We ran PBEsol on rock salt calcium sulfide and found that its calculated energy gap is 2.16 eV. In the lab, CaS (Fm-3m) shows a band gap of 4.43 eV.

We ran PBE on monoclinic Ba2Bi2O2Se3 (C2/m) and found that its density is 6.45 g/cm3, its ΔE vs. competing phases is -73 meV per atom and its atomisation energy per atom is 4.08 eV atom⁻¹.

When calcite-type AlBO3 (R-3c) is calculated with r2SCAN, quasi-harmonic to first order, the α_V/3 at room temperature (r2SCAN) is 5.3 ppm/K, the average linear thermal expansion coefficient from 300 to 1000 K calculated with r2SCAN is 7.2 ppm/K, the Grüneisen γ (300 K, r²SCAN) is 1.17 and the thermal pressure coefficient αK_T at room temperature calculated with r²SCAN is 3.40 MPa/K.

We ran r2SCAN+D4 on rhombohedral AlSe (aluminum monoselenide) (R3m) and found that its density is 3.50 g/cm3 and its ΔE vs. competing phases is 9 meV per atom.